{"formula": "CuAl2S4", "case": "two-dimensional (2D) nanosheet", "xc": "r²SCAN+D3(BJ)", "density of states within about 0.2 eV of the Fermi level [states/eV per atom]": 0.317}
{"formula": "TaNbN2", "sg": "Imm2, orthorhombic", "xc": "r²SCAN", "density [g/cm³]": 11.58, "energy above competing phases [meV/atom]": 33, "cohesive energy [eV/atom]": 7.30}
{"formula": "Li2PdPtH2", "sg": "Cmmm, orthorhombic", "xc": "r²SCAN", "magnetic moment [μB per atom]": 0.00}
{"formula": "PbCdSe2", "sg": "R-3m, rhombohedral", "xc": "PET-OMAD-S (machine-learned potential)", "remark": "without LO-TO splitting", "highest zone-center phonon [cm⁻¹]": 157}
{"formula": "EuTiO3", "sg": "I4/mcm", "xc": "PBE", "magnetic moment [μB per atom]": 0.00, "experiment": "saturation moment per atom = 1.346 μB (perovskite, slightly tetragonal at low temperature, powder, SQUID magnetometry)"}
{"formula": "AcCuCl4", "sg": "I41/a", "xc": "r²SCAN+rVV10", "density [g/cm³]": 4.74, "energy above competing phases [meV/atom]": 52, "cohesive energy [eV/atom]": 4.34}
{"formula": "Mg2Ag", "sg": "I4/mmm, tetragonal", "xc": "r²SCAN", "formation energy [eV per atom]": -0.15}
{"formula": "Te3O5F2", "sg": "P21, monoclinic", "xc": "r²SCAN+rVV10", "lowest optical vibration at Γ [cm⁻¹]": 58, "highest vibration at Γ, with the longitudinal shift [cm⁻¹]": 827, "least principal static permittivity": 10.53}
{"formula": "Li3SrCo2P3", "sg": "P4mm, tetragonal", "xc": "r²SCAN", "formation energy [eV per atom]": -0.73}
{"formula": "rock salt ZrC", "sg": "Fm-3m, cubic", "case": "+2.25% biaxial strain in the (001) plane, other dimensions held", "xc": "BLYP", "resistivity times mean free path, ρλ (in the basal plane) [10⁻¹⁶ Ω m²]": 33.72, "resistivity times mean free path, ρλ (along c) [10⁻¹⁶ Ω m²]": 36.22, "energy relative to the unstrained cell [meV/atom]": 20.10, "mean in-plane stress, positive in tension [GPa]": 10.07}
{"formula": "LiLu2Pd3", "sg": "P4/mmm, tetragonal", "xc": "PBEsol", "volume [Å³ per atom]": 17.5}
{"formula": "BiSb2AsO6", "sg": "P21, monoclinic", "xc": "r²SCAN+rVV10", "bulk modulus [GPa]": 34}
{"formula": "fcc Al", "case": "at 10 GPa", "xc": "PET-OMAD-S (machine-learned potential)", "shear modulus (Hill average) [GPa]": 55.43, "Young's modulus (Hill average) [GPa]": 144.0, "elastic constant C11 [GPa]": 177.1, "elastic constant C12 [GPa]": 90.68, "elastic constant C44 [GPa]": 65.46, "Poisson's ratio (Hill average)": 0.299, "experiment": "Al (Fm-3m) at ambient pressure: Young's modulus = 70 GPa (bulk), C11 = 106.9 GPa (single crystal, 293 K, ultrasonic), Poisson's ratio = 0.355 (298 K); Al (fcc, Fm-3m) at ambient pressure: shear modulus = 25 GPa (298 K), C12 = 62 GPa (single crystal, 298 K), C44 = 28.4 GPa (single crystal, 298 K)"}
{"formula": "BaTiO3", "sg": "P63/mmc, hexagonal", "xc": "HSE06", "calculated least direct gap [eV]": 3.30, "experiment": "BaTiO3 (P4mm): smallest direct gap = 3.05 eV (298 K, optical absorption)"}
{"formula": "CsTi2As2H", "sg": "P4/mmm, tetragonal", "xc": "r²SCAN+rVV10", "remark": "the magnetic order is undecided", "magnetic moment [μB per atom]": 0.14}
{"formula": "NaCl-type BaO", "xc": "AFQMC on cohesion (against r²SCAN)", "correction by AFQMC to the cohesive energy [eV per atom]": -0.08}
{"formula": "RbNiF4", "sg": "P-1, triclinic", "xc": "PBE", "density [g/cm³]": 3.43, "energy above competing phases [meV/atom]": 99, "cohesive energy [eV/atom]": 3.71, "states at Fermi level [per eV per atom]": 0.65}
{"formula": "NbMoO2F4", "sg": "Imm2", "xc": "r²SCAN+U", "volume [Å³ per atom]": 16.3}
{"formula": "2H-PbI2", "case": "temperature: 300, bands: hse06, carriers: electrons, doping: 19", "xc": "r²SCAN's bands fitted to HSE06's (with spin-orbit coupling)", "band gap of the bands used, in HSE06 with spin-orbit coupling [eV]": 2.01}
{"formula": "HgIBr", "sg": "Cm, monoclinic", "xc": "r²SCAN+D4", "volume [Å³ per atom]": 37.3}
{"formula": "MoSi2-type Zr2Pd", "sg": "I4/mmm", "xc": "r²SCAN", "phonon-limited resistivity at 300 K along the best direction in r2SCAN [μΩ cm]": 19.71, "ratio of the highest to the lowest resistivity by direction in r2SCAN": 1.18, "phonon-limited resistivity at 77 K by Ziman's formula in r2SCAN [μΩ cm]": 3.92, "rise of the phonon-limited resistivity with temperature at 300 K in r2SCAN [% per K]": 0.351, "Drude lifetime of the electrons at 300 K in r2SCAN [fs]": 11.2, "plasma energy in r2SCAN [eV]": 4.58}
{"formula": "Li2MgZn", "sg": "F-43m", "xc": "r²SCAN", "formation energy [eV per atom]": -0.12}
{"formula": "Li4FeSb2", "sg": "P4122, tetragonal", "xc": "r²SCAN", "electron effective mass [electron masses]": 1.45}
{"formula": "KAsF6", "sg": "F-43m, cubic", "xc": "r²SCAN", "formation energy [eV per atom]": -2.61}
{"formula": "Zn7Al", "sg": "R-3m, rhombohedral", "xc": "r²SCAN", "volume [Å³ per atom]": 14.6}
{"formula": "NbSnS2Se2", "sg": "Cm, monoclinic", "case": "two-dimensional (2D) nanosheet, 2 layers", "xc": "rev-vdW-DF2", "cleavage energy [J/m²]": 0.39}
{"formula": "OsTa2S2", "sg": "I4/mmm, tetragonal", "xc": "r²SCAN+rVV10", "magnetic moment [μB per atom]": 0.00}
{"formula": "AuGaO2", "sg": "P63/mmc, hexagonal", "xc": "PET-OMAD-S (machine-learned potential)", "shear modulus (Hill average) [GPa]": 61.16, "Young's modulus (Hill average) [GPa]": 163.5, "elastic constant C11 [GPa]": 244.5, "elastic constant C12 [GPa]": 96.55, "elastic constant C13 [GPa]": 108.6, "elastic constant C33 [GPa]": 436.6}
{"formula": "HgScI5", "sg": "I-4, tetragonal", "xc": "r²SCAN+rVV10", "magnetic moment [μB per atom]": 0.00}
{"formula": "Ni2CrO5", "sg": "I41/amd, tetragonal", "xc": "r²SCAN+U+rVV10", "formation energy [eV per atom]": -1.38}
{"formula": "NaYSe2", "sg": "R-3m", "case": "-1.6% biaxial strain in the (0001) plane", "xc": "PBEsol", "shear modulus (Hill average) [GPa]": 27.58, "Young's modulus (Hill average) [GPa]": 68.77, "elastic constant C11 [GPa]": 98.46, "elastic constant C12 [GPa]": 28.19, "elastic constant C13 [GPa]": 24.94}
{"formula": "Rb2LiAlF6", "sg": "Fm-3m", "xc": "r²SCAN+rVV10", "magnetic moment [μB per atom]": 0.00}